DFT results

MgTe [F-43m] was studied in PBEsol, at 300 K with vibrations, where its PBEsol volume at 300 K including vibrational effects equals 33.60 A^3/atom. In the lab, MgTe (P63mc) shows a volume of 32.42 Å³/atom (diffraction).